Simulation summary

Mn1 Ni5 (No. 10) by DFT-r2SCAN -> mean atomic volume 11.1 Å³ per atom
α-Ti$_{3}$AlC$_{2}$, Nb replacing Ti (3-fold site), doped with 16.7% niobium by DFT-PBE -> DOS within ~0.4 eV of E$_{F}$ 0.341 states/eV per atom
B4 Nb1 Ta1 (No. 191) by DFT-r2SCAN -> modulus of volume elasticity 306 GPa, modulus of rigidity 208 GPa, Young modulus 509 GPa
Be4 Gd1 Ru1 (No. 187) by DFT-r2SCAN -> D$_{calc}$ 6.20 g/cm3, cohesive energy 4.35 eV/atom, DOS at the Fermi level 0.43 per eV per atom
LiBeP (F-43m) by DFT-HSE06 -> formation energy -0.58 eV/atom
Mg2 S1 Te1 (No. 55) by DFT-PBE -> D$_{calc}$ 2.97 g/cm3, decomposition energy (negative if stable) 38 meV/atom, cohesive energy 3.24 eV/atom
NaLiZnTe2 (I-4m2) by r2SCAN, of the electrons alone, at long wavelengths -> n$_{max}$ − n$_{min}$ 0.044, refr. index 2.466
epsilon-ZrH$_{2}$, [100] axis strained uniaxially by -1.2% by PET-OMAD-S (machine-learned potential) -> mean atomic volume 8.9 Å³ per atom [experiment: unstrained ZrH2 (I4/mmm): volume = 9.09 Å³/atom (diffraction)]
Al2 I2 La3 (No. 12) by DFT-PBE -> maximum on-site magnetic moment 0.13 Bohr magnetons, saturation magnetisation μ_0M_s 0.02 T, absolute DOS spin polarization at E$_{F}$ 8 %, min(E$_{non}$-FM) − E$_{FM}$ 3 meV per magnetic atom
LaNiZnSi2 (I-4m2) by DFT-PBEsol -> square-wire resistivity ρ (w = 8 nm, T = 300 K) 41.3 μΩ-cm
B1 SrS, [111] axis strained uniaxially by -1.2% by optB88-vdW -> calculated direct gap E$_{g}$,dir 3.272 eV [experiment: unstrained SrS (NaCl structure, Fm-3m): smallest direct gap = 4.83 eV (2 K, at X)]
L12 ScIn$_{3}$, in the YIn$_{3}$ lattice by PET-OMAD-S (machine-learned potential) -> frequency of the lowest Γ-point optical mode (negative values denote imaginary frequencies) 76.91 1/cm
Ce1 F7 Na3 (No. 8) by DFT-r2SCAN -> D$_{calc}$ 3.46 g/cm3, decomposition energy (negative if stable) 25 meV/atom, cohesive energy 4.67 eV/atom
Mo (Im-3m), at 7.5 GPa by DFT-r2SCAN -> ρ(300 K) 4.9 μΩ-cm [experiment: Mo (Im-3m) at ambient pressure: resistivity = 5.17 μΩ cm (273 K)]
Ga1 Se1 Te1 Tl1 (No. 160), 2D slab, 2 ML by PBE+D3(BJ) -> cleavage energy E$_{cl}$ 0.33 J m-2
Bi2 Cd1 S4 (No. 227) by DFT-r2SCAN -> formation energy -0.51 eV/atom
Na2PuF6 (P321) by DFT-r2SCAN (remark: the magnetic order is undecided) -> maximum on-site magnetic moment 3.55 Bohr magnetons, saturation magnetisation μ_0M_s 0.42 T, min(E$_{non}$-FM) − E$_{FM}$ 0.0 meV per magnetic atom
β-LiAl (Fd-3m) by DFT-r2SCAN -> highest zone-centre vibrational wavenumber excluding the longitudinal-optical (LO) shift 365 1/cm, lowest optic-mode frequency ω$_{opt}$,min 274 1/cm, root mean square phonon frequency ω$_{rms}$ 269 1/cm
Pb2MgF6 (P-3) by DFT-HSE06 -> calculated band gap 6.14 eV
Bi5 La3 O8 Te4 (No. 8) by r2SCAN with spin-orbit coupling -> spin splitting at the top of the valence band with the r2SCAN meta-GGA 36 meV, CBM spin splitting (r2SCAN) 124 meV, CBM Rashba splitting parameter calculated with r²SCAN 0.60 eV Å, r2SCAN VBM valley splitting 36 meV
C1 O6 Po2 (No. 36) by DFT-r2SCAN -> high-frequency relative permittivity 4.65
Ag1 Al2 La1 (No. 129) by DFT-PBEsol (remark: without LO-TO splitting) -> highest Γ-point phonon frequency 243 1/cm
Fe1 O3 V1 (No. 148) by DFT-r2SCAN -> net spin moment 0.60 Bohr magnetons per atom [experiment: Fe1 O3 V1 (phase not stated): saturation moment per atom = 0.03 μB (4.2 K, at 11 kG, weak net moment, vibrating coil magnetometer)]
rock-salt LaTe (Fm-3m), at 4.5 GPa by DFT-PBEsol -> calculated band gap 0.00 eV [experiment: LaTe (NaCl type, Fm-3m) at ambient pressure: band gap = 0 eV (a metal, no gap)]